## triclinic lithium molybdate (space group P-1)
DFT-PBEsol results
volume: 13.4 Å³/atom
experiment: Li2MoO4 (R-3): volume 13.49 Å³/atom (150 K, diffraction)

## trigonal AuAg<sub>2</sub>Cd (space group P-3m1)
PET-MAD-S 1.6 (machine-learned potential) results
volume: 18.2 Å³/atom